Q: What does r²SCAN+U give for CrAl4MgNa6O12 (Pc, #7) (remark: the magnetic order is undecided)?
A: The total magnetic moment per atom is 0.08 μB per atom.

Q: What does HSE06 give for a B-site vacancy in h-boron nitride (remark: v_B can rearrange into a lower defect)?
A: The total magnetic moment in charge state 0 is 1 μB, the total magnetic moment in charge state -1 is 2 μB and the total magnetic moment in charge state -2 is 1 μB.

Q: What does HSE12s give for ThCr2Si2-type Pd2BaAs2?
A: The theoretical electronic band gap is 0.00 eV.
In the lab, Pd2BaAs2 (I4/mmm) shows a band gap of 0 eV (a metal, no gap).

Q: What does r²SCAN+U give for Mo2P3O12 (P1, #1)?
A: The elastic constant C44 is 63.8 GPa, the elastic constant C55 is 52.4 GPa, the elastic constant C66 is 46.8 GPa, the elastic constant C14 is -8.6 GPa, the elastic constant C15 is -6.7 GPa and the elastic constant C16 is -7.5 GPa.

Task: estimate the r²SCAN result for Au4MgBa2Si3 (P-4m2, #115).
Answer: elastic constant C11 125 GPa, elastic constant C12 46.2 GPa, elastic constant C13 62.6 GPa, elastic constant C33 108 GPa, elastic constant C44 43.6 GPa and elastic constant C66 26.9 GPa

Task: estimate the r²SCAN+U result for Er2Cu(SO4)2(TeO3)2 (P-1).
Answer: EFG tensor eigenvalue Vzz for Cu -18.6 ×10²¹ V/m², copper electric field gradient (EFG) asymmetry parameter 0.46, Cu quadrupolar coupling magnitude 99.0 MHz, highest ν_NQR(Cu) 51.2 MHz, EFG tensor eigenvalue Vzz for Te -49.5 ×10²¹ V/m² and tellurium electric field gradient (EFG) asymmetry parameter 0.19

Task: estimate the r²SCAN shifted to the HSE06 gap result for MnIn2AlS6 (C2/c).
Answer: refractive index (589 nm, 45° from c) 2.72, n (λ = 589 nm, E at 19° to b) 3.12 and index of refraction at 42° to the a-axis for a wavelength of 589 nm 3.24

Task: estimate the r²SCAN result for a (101) slab of In2PbS4 (Pnma, #62) (terminated by S over In, from the bulk band edges).
Answer: surface ionization potential (IP) 6.84 eV

Q: What does PBE0 give for a defect pair of O-site C and In-site Zr in bixbyite diindium trioxide (remark: the host may rearrange around C_O–Zr_In(+5); C_O–Zr_In(+5) may not be converged; the host may rearrange around C_O(+4))?
A: The complex binding energy (energy released on pairing) for (C_O–Zr_In)^{•••••} formed from C_O^{••••} + Zr_In^{•} is -1.68 eV.

Q: What does r²SCAN+rVV10 give for SmNa3Br6 (R-3, #148)?
A: The compression modulus is 19 GPa.

Task: estimate the r²SCAN result for a neutral Zn-site vacancy in Zn3Nb3N (Fd-3m, #227) (site 16c at 0 0 0, Zn-rich).
Answer: defect formation enthalpy ΔHf 1.93 eV

Task: estimate the r²SCAN result for PdRuNb2 (P4/mmm, #123).
Answer: density of states at the Fermi level 0.66 per eV per atom

Q: What does revTPSS give for WV4C4 (I4/m, #87)?
A: The density of states within about 0.2 eV of the Fermi energy is 0.485 states/eV per atom.

Task: estimate the HSE06 + spin-orbit coupling result for electrons in CuInTeS (R3m).
Answer: (PF/τ)_max (300 K) 2.1 ×10¹⁰ W/(m K² s), (PF/τ)_max (600 K) 7.5 ×10¹⁰ W/(m K² s) and (PF/τ)_max (900 K) 17 ×10¹⁰ W/(m K² s)

Q: What does r²SCAN give for a (311) slab of L12 Co3V (5.2 Å film) (remark: doubtful)?
A: The total magnetic moment per atom is 0.65 μB per atom.

Q: What does r²SCAN+rVV10 give for Bi2Sr3O (Cmcm, #63)?
A: The total magnetic moment per atom is 0.00 μB per atom.

Q: What does HSE12 give for Co2LaGe2 (I4/mmm, #139)?
A: The V/N is 16.7 Å³ per atom.

Task: estimate the r²SCAN result for SrSc3B4O12 (R32, #155).
Answer: total magnetic moment per atom 0.05 μB per atom

Task: estimate the HSE06 result for CaTaO2N (Pnma).
Answer: V/N 12.2 Å³ per atom

Q: What does PBEsol give for BaAg2SiTeS2Se (P1)?
A: The theoretical minimum direct band gap is 0.575 eV.

Task: estimate the r²SCAN result for GaFeMnCr (F-43m, #216).
Answer: electron occupation of the 4s subshell per gallium atom 1.2, occupied Ga 4s band centre relative to EF -7.45 eV, electron occupation of the 4p subshell per gallium atom 2.8 and occupied Ga 4p band centre relative to EF -3.51 eV

Task: estimate the r²SCAN+rVV10 result for amorphous Te0.56As0.3Se0.14 (remark: a learned potential made the glass).
Answer: harmonic specific heat at 100 K 0.187 J/(g K), harmonic specific heat at 150 K 0.211 J/(g K), harmonic specific heat at 200 K 0.222 J/(g K), harmonic specific heat at 250 K 0.227 J/(g K), harmonic specific heat at 300 K 0.230 J/(g K) and harmonic specific heat at 400 K 0.233 J/(g K)

Q: What does r²SCAN give for Al3Ru4Cr (P4/mmm, #123)?
A: The density of states at the Fermi level is 0.60 per eV per atom.

Task: estimate the HSE06 + spin-orbit coupling result for the GaAs/Ge1−xSnx (x = 0.0625) heterojunction, strained to GaAs (110).
Answer: VBO (GaAs − Ge0.9375Sn0.0625) -0.725 eV, theoretical bandgap of GaAs 1.304 eV and theoretical bandgap of Ge0.9375Sn0.0625 0.483 eV

Q: What does r²SCAN give for a (210) slab of AgCaSb (Pnma, #62) (terminated by Sb over Ca, from the bulk band edges)?
A: The CBM depth below vacuum is 3.49 eV.

Q: What does SevenNet-l3i5 (machine-learned potential) give for ilmenite-type sodium manganese trichloride (-3% biaxial strain in the (11-20) plane)?
A: The wavenumber of the lowest-lying optical phonon at the Brillouin zone centre (negative if imaginary) is 78.82 cm^-1.

Task: estimate the r²SCAN+U result for RhGaCoO4 (P4_122, #91).
Answer: electron occupation of the 3d subshell per cobalt atom 7.2, Co 3d-band center vs. VBM (occupied states) -3.41 eV, electron occupation of the 4s subshell per gallium atom 0.5, Ga 4s-band center vs. VBM (occupied states) -6.76 eV, electron occupation of the 4p subshell per gallium atom 0.7 and Ga 4p-band center vs. VBM (occupied states) -5.53 eV

Q: What does rev-vdW-DF2 give for Al5H9 (I4mm, #107)?
A: The mh* (harmonic average over directions) is 1.043 m₀ and the 50th-percentile optical transition energy is 4.696 eV.

Q: What does PBEsol give for Na2ZnSiS4 (I-4) (at 2 GPa)?
A: The electron band mass is 0.28 m₀.

Q: What does PBEsol give for silver indium ditelluride (AgInTe2) (R3m, #160)?
A: The compression modulus is 43 GPa.
Experimentally, AgInTe2 (I-42d) has a bulk modulus of 34.01 GPa (powder).

Q: What does r²SCAN+rVV10 and r²SCAN give for AgErBaSe3 (Cmcm, #63)?
A: The electron polaron coupling constant α is 1.78, the polaron binding energy for electrons is 39 meV, the effective mass of the electron polaron is 0.90 m₀, the Fröhlich coupling constant α for holes is 1.61, the Eb (hole polaron) is 35 meV and the polaron effective mass mp* (holes) is 0.67 m₀.

Q: What does r²SCAN give for Pd2MgSc2 (P4/mbm, #127) (remark: metallic, and in good metals electrons carry most of the heat)?
A: The B/G is 5.51, the vl is 4.56 km s⁻¹, the transverse speed of sound is 1.74 km s⁻¹, the average sound velocity is 1.98 km s⁻¹, the Debye temperature is 220 K and the minimum lattice thermal conductivity is 0.63 W m⁻¹ K⁻¹.